Simulation summary

Na2PbPuSe4 in P2/m
functional: HSE06
calculated smallest direct band-gap energy E$_{g}$,dir: 0.79 eV

rhombohedral RbTlGa$_{2}$Cl$_{8}$ in R-3
functional: HSE06
calculated smallest direct band-gap energy E$_{g}$,dir: 6.16 eV
calculated E$_{g}$ (with SOC): 5.74 eV
calculated SOC-corrected minimum direct gap: 5.84 eV

La2AgP2O in C2/m
functional: HSE06
calculated smallest direct band-gap energy E$_{g}$,dir: 0.64 eV
calculated E$_{g}$ (with SOC): 0.56 eV

orthorhombic Na$_{4}$LiVCl$_{8}$ in Cmmm
functional: HSE06
calculated smallest direct band-gap energy E$_{g}$,dir: 3.06 eV

monoclinic Pb$_{2}$PaBr$_{8}$ in C2/m
functional: r2SCAN+rVV10
calculated smallest direct band-gap energy E$_{g}$,dir: 1.19 eV
calculated E$_{g}$ (with SOC): 0.86 eV

orthorhombic Ba$_{4}$InNbO$_{8}$ in Cmmm
functional: HSE06
calculated smallest direct band-gap energy E$_{g}$,dir: 4.80 eV
mass density: 6.39 g/cm^3
decomposition energy ΔE$_{d}$ (compound minus competing phases): -36 meV/atom

UBr4Cl in #2
functional: HSE06
calculated smallest direct band-gap energy E$_{g}$,dir: 2.67 eV

triclinic C$_{4}$H$_{14}$F$_{6}$N$_{8}$S$_{2}$Si in P-1
functional: HSE06
calculated smallest direct band-gap energy E$_{g}$,dir: 4.33 eV
calculated E$_{g}$ (with SOC): 4.33 eV

rutile-type CoF$_{2}$
functional: B3LYP
calculated smallest direct band-gap energy E$_{g}$,dir: 4.79 eV

monoclinic Rb$_{3}$PrTb$_{2}$Se$_{6}$ in C2/m
functional: HSE06
remark: 4f levels left out
calculated smallest direct band-gap energy E$_{g}$,dir: 3.13 eV

rhombohedral CsYTe$_{3}$O$_{8}$ in R-3, at the r²SCAN equilibrium geometry
functional: r2SCAN0
calculated smallest direct band-gap energy E$_{g}$,dir: 5.72 eV

dolomite-type BaTi(BO$_{3}$)$_{2}$
functional: HSE06
calculated smallest direct band-gap energy E$_{g}$,dir: 4.23 eV
calculated E$_{g}$ (with SOC): 4.23 eV

triclinic Li$_{4}$Ge$_{3}$SiO$_{10}$ in P1
functional: HSE06
calculated smallest direct band-gap energy E$_{g}$,dir: 5.79 eV
calculated E$_{g}$ (with SOC): 5.79 eV

AgRhS2 in R-3m
functional: HSE06
calculated smallest direct band-gap energy E$_{g}$,dir: 2.20 eV
calculated E$_{g}$ (with SOC): 1.68 eV
mass density: 5.90 g/cm^3
decomposition energy ΔE$_{d}$ (compound minus competing phases): -53 meV/atom

Na2SrZnSb2 in Pmc21
functional: HSE06
calculated smallest direct band-gap energy E$_{g}$,dir: 0.63 eV
calculated E$_{g}$ (with SOC): 0.43 eV
calculated SOC-corrected minimum direct gap: 0.43 eV

cubic CaRe$_{2}$O$_{8}$ in P2$_{1}$3
functional: HSE06
calculated smallest direct band-gap energy E$_{g}$,dir: 5.88 eV

orthorhombic NaIO$_{3}$ in Pnma
functional: r²SCAN
calculated smallest direct band-gap energy E$_{g}$,dir: 4.43 eV
calculated E$_{g}$ (with SOC): 4.14 eV

Fr2KYbI6 in Fm-3m
functional: r2SCAN+rVV10
calculated smallest direct band-gap energy E$_{g}$,dir: 0.11 eV
calculated E$_{g}$ (with SOC): 0.00 eV

delta-AlO(OH) in Pmn2$_{1}$
functional: HSE06
calculated smallest direct band-gap energy E$_{g}$,dir: 7.90 eV

rhombohedral BaAl$_{2}$O(BO$_{3}$)$_{2}$ in R32
functional: HSE06
calculated smallest direct band-gap energy E$_{g}$,dir: 6.42 eV
calculated E$_{g}$ (with SOC): 6.39 eV
expt.: optical gap = 6.19 eV

trigonal FrFeCr$_{2}$O$_{8}$ in P-3
functional: HSE06
calculated smallest direct band-gap energy E$_{g}$,dir: 3.29 eV
calculated E$_{g}$ (with SOC): 3.24 eV

rhombohedral Ra$_{2}$LaWO$_{6}$ in R-3m
functional: HSE06
calculated smallest direct band-gap energy E$_{g}$,dir: 1.21 eV

monoclinic CaLaCoNbO$_{6}$ in Pc
functional: HSE06
calculated smallest direct band-gap energy E$_{g}$,dir: 4.08 eV
mass density: 5.74 g/cm^3
decomposition energy ΔE$_{d}$ (compound minus competing phases): 1 meV/atom

tetragonal NaSrNb$_{2}$O$_{6}$F in I-4m2
functional: HSE06
calculated smallest direct band-gap energy E$_{g}$,dir: 4.19 eV
calculated E$_{g}$ (with SOC): 3.37 eV

triclinic AuIrF$_{6}$ in P-1
functional: HSE06
calculated smallest direct band-gap energy E$_{g}$,dir: 1.80 eV

tetragonal GeO in I4/m
functional: HSE06
calculated smallest direct band-gap energy E$_{g}$,dir: 2.52 eV
calculated E$_{g}$ (with SOC): 2.23 eV

Ag3HgBr2F6 in C2/m
functional: HSE06
calculated smallest direct band-gap energy E$_{g}$,dir: 1.48 eV
calculated E$_{g}$ (with SOC): 1.42 eV

triclinic Gd$_{4}$Ti$_{3}$O$_{12}$ in P-1
functional: HSE06
calculated smallest direct band-gap energy E$_{g}$,dir: 4.45 eV

BaY2Si3O10 in P21/m
functional: HSE06
calculated smallest direct band-gap energy E$_{g}$,dir: 6.68 eV
calculated E$_{g}$ (with SOC): 6.67 eV

trigonal RbBi(SeO$_{4}$)$_{2}$ in P-3
functional: HSE06
calculated smallest direct band-gap energy E$_{g}$,dir: 4.89 eV
calculated E$_{g}$ (with SOC): 4.29 eV
calculated SOC-corrected minimum direct gap: 4.36 eV

rhombohedral TlBiSeS in R3m
functional: HSE06
calculated smallest direct band-gap energy E$_{g}$,dir: 0.67 eV
calculated E$_{g}$ (with SOC): 0.09 eV
calculated SOC-corrected minimum direct gap: 0.09 eV
expt.: TlBiSeS (trigonal layered, hexagonal setting, S/Se disordered, R-3m): band gap = 0.03 eV (2 K, infrared magneto-transmission)

monoclinic NaSrI$_{2}$Br in P2$_{1}$/m
functional: HSE06
calculated smallest direct band-gap energy E$_{g}$,dir: 4.80 eV
calculated E$_{g}$ (with SOC): 4.49 eV
calculated SOC-corrected minimum direct gap: 4.49 eV